magnesium lead germanide Mg$_4$PbGe (space group P4/mmm, No. 123)
functional: DFT (PBEsol)
bulk modulus B: 46 GPa

mercury gold iodide HgAu$_2$I$_4$ (space group I4$_1$/a, No. 88)
functional: DFT (PBE)
atomic volume: 107.1 Å3/atom

InB$_2$N$_2$P (space group P3m1, No. 156)
functional: DFT (r2SCAN)
E$_f$: -0.17 eV/atom

trimagnesium diantimonide (Mg$_3$Sb$_2$) (space group P$\bar{3}$m1, No. 164), under an applied pressure of 1 GPa
functional: PET-OMAD-S (machine-learned potential)
remark: without LO-TO splitting
ω$_{max}$(Γ): 247 cm⁻¹

Na3Li2Au3O4 (space group P1)
functional: DFT (r2SCAN)
magnetic moment per atom: 0.00 μ_B/atom

potassium tungsten nitride KW$_2$N$_3$ (space group R3m, No. 160)
functional: DFT (r2SCAN)
magnetic moment per atom: 0.00 μ_B/atom

lithium iron oxide Li$_5$Fe$_3$O$_8$ (space group C2, No. 5)
functional: r²SCAN+U
E$_f$: -1.86 eV/atom

BeCO3 (space group Ama2)
functional: an optimally tuned hybrid (PBE-based)
computed energy difference ΔE$_g$ between the smallest direct and fundamental band gaps using the optimally tuned (OT) hybrid: 0.30 eV
tuned fraction of short-range exact exchange: 37.6 %
spread of the Wannier function used for tuning: 0.85 Å²

hexagonal cadmium(II) telluride
functional: DD-RSH-CAM with spin-orbit coupling
computed VBM–CBM gap: 1.73 eV
experiment: CdTe (P63mc): band gap = 1.47 eV (film, UV-Vis absorption)

rubidium iron fluoride RbFeF$_3$ (space group C2/m, No. 12)
functional: r²SCAN+rVV10
site magnetic moment (max.): 3.45 μB
magnetization: 0.32 T
energy advantage of parallel spin alignment over the best alternative arrangement: -28 meV per magnetic atom
experiment: RbFeF3 (Pm-3m): ordered moment = 4.6 μB (for Fe); RbFeF3 (phase not stated): saturation moment per atom = 0.103 μB (1.46 K, weak spontaneous moment)

MoRuGe (space group Pnma)
functional: DFT (r2SCAN)
atomic volume: 14.8 Å3/atom

Li2MoO3 (space group C2/m)
functional: r²SCAN+U
atomic volume: 9.3 Å3/atom

barium boride (BaB$_6$) (space group Pm$\bar{3}$m, No. 221)
functional: DFT (PBE)
shear modulus: 131 GPa
E: 301 GPa
experiment: Young's modulus = 385.4 GPa (293 K)

AuAg$_2$Sn intermetallic (space group P$\bar{6}$m2, No. 187)
functional: DFT-LDA
computed VBM–CBM gap: 0.00 eV

lithium azide (LiN$_3$) (space group P6/mmm, No. 191)
functional: DFT (r2SCAN)
magnetic moment per atom: 0.00 μ_B/atom

InAlPSb (space group P3m1, No. 156)
functional: PET-OMAD-S (machine-learned potential)
lowest q = 0 optical phonon frequency ν$_{opt}$ (minus sign if imaginary): 41.10 cm⁻¹

cobalt vanadium oxide CoVO$_4$ (space group Imma, No. 74), NSP calculation
functional: r²SCAN+U
atomic volume: 10.3 Å3/atom

NiAs-type VP (space group P63/mmc)
functional: DFT (r2SCAN)
planar-surface α$_s$: 47 %
−ε′/ε″ (633 nm): 0.00
R(633 nm): 51 %
light transmittance τ$_v$ of a layer of thickness 10 nm under daylight illumination: 28 %
polarization-dependent reflectance difference (633 nm): 10 points
avg. imaginary dielectric constant from band-to-band transitions (800–2500 nm): 33.1

GaAlAs2 (space group P3m1)
functional: GW (G0W0@PBE)
computed smallest valence-to-conduction band gap at the same k-point: 1.488 eV

lead hafnium tin oxide Pb$_2$HfSnO$_6$ (space group Pmm2, No. 25), +3.6% (001) biaxial strain
functional: DFT (PBE)
strain-induced change in total energy: 27.41 meV/atom
mean in-plane stress (negative in compression): 7.976 GPa

copper indium selenide (CuInSe$_2$) (space group R$\bar{3}$m, No. 166)
functional: PET-OMAD-S (machine-learned potential)
lowest q = 0 optical phonon frequency ν$_{opt}$ (minus sign if imaginary): 61.65 cm⁻¹

AlB$_2$N$_2$P (space group P3m1, No. 156), -1% (0001) biaxial strain
functional: BLYP
atomic volume: 9.9 Å3/atom

Si3NbN4 (space group Pm-3m)
functional: DFT (PBEsol)
bulk modulus B: 206 GPa

rutile GeO2 (space group P42/mnm), -2.4% biaxial strain in the (001) plane
functional: SCAN
strain-induced change in total energy: 16.42 meV/atom
mean in-plane stress (negative in compression): -11.50 GPa

ZrMoTc$_2$ intermetallic (space group Fm$\bar{3}$m, No. 225)
functional: DFT (PBEsol)
atomic volume: 15.8 Å3/atom

Sc3Ru (space group I-42m)
functional: DFT (r2SCAN)
spin polarization P of the electric current (P < 0 for minority spin): -26 %
ħω_p (minimum over directions): 1.50 eV
intraband plasma frequency maximised over crystal directions: 1.93 eV
ρλ: 32.4 10⁻¹⁶ Ω m²
minimum ρλ over the transport axes: 27.3 10⁻¹⁶ Ω m²
ρλ along the worst axis: 35.7 10⁻¹⁶ Ω m²

YPb (space group P4/mmm)
functional: DFT (r2SCAN)
mass density: 8.78 g/cm3
decomposition energy ΔE$_d$ (compound minus competing phases): 112 meV/atom
E$_{coh}$ per atom: 4.05 eV/atom
total density of states (TDOS) at E$_F$: 0.51 per eV per atom

IrTeI (space group C2/m), temperature: 300
functional: Boltzmann equation in r²SCAN+rVV10
r2SCAN BTE lattice thermal conductivity at 300 K, averaged over x, y and z: 10.19 W m⁻¹ K⁻¹

LiCu intermetallic (space group P4/mmm, No. 123)
functional: PET-OMAD-S (machine-learned potential)
bulk modulus B: 57 GPa

TaRuCo2 (space group P4/mmm)
functional: DFT (r2SCAN)
DOS within ~0.2 eV of E$_F$: 0.889 states/eV per atom
average band velocity magnitude at E$_F$: 3.468 10⁵ m/s
direction-averaged ω$_p$: 5.029 eV
Drude plasma frequency for light polarized in the basal plane: 4.730 eV
intraband plasma energy for polarisation parallel to the c axis: 5.577 eV
(ρλ)_avg over directions: 7.282 10⁻¹⁶ Ω m²

magnesium niobium nitride Mg$_2$NbN$_3$ (space group C2/m, No. 12)
functional: DFT (r2SCAN)
magnetic moment per atom: 0.00 μ_B/atom

β-W-type Nb$_3$In
functional: DFT (PBEsol)
atomic volume: 18.2 Å3/atom
experiment: volume = 18.64 Å³/atom (diffraction)